{"compound": "Ca₃GeBr₈", "space_group": "R3̄m", "method": "r2SCAN+rVV10", "volume [Å³ per atom]": 31.5}
{"compound": "V8Ga2C3N3", "space_group": "P-3m1", "method": "DFT-r2SCAN", "volume [Å³ per atom]": 10.4}
{"compound": "Hf4Ge3Sn", "space_group": "Cmm2", "method": "DFT-PBEsol", "remark": "doubtful: it relaxed to a cell whose proportions differ from the given one's by over 8%", "volume [Å³ per atom]": 19.2}
{"compound": "Sr₂CoZnO₂S₂", "space_group": "P3m1", "method": "BEEF-vdW", "volume [Å³ per atom]": 19.6}
{"compound": "geversite (platinum diantimonide)", "measured": "volume 22.28 Å³/atom (diffraction)", "method": "rev-vdW-DF2", "volume [Å³ per atom]": 23.1}
{"compound": "TaMo15", "space_group": "Pm-3m", "method": "DFT-r2SCAN", "volume [Å³ per atom]": 15.8}
{"compound": "Pb₃BiIr₄O₁₄", "space_group": "R3̄m", "method": "DFT-r2SCAN", "volume [Å³ per atom]": 12.4}
{"compound": "V₂S₃O₉", "space_group": "P1", "method": "PBE+U", "volume [Å³ per atom]": 14.8}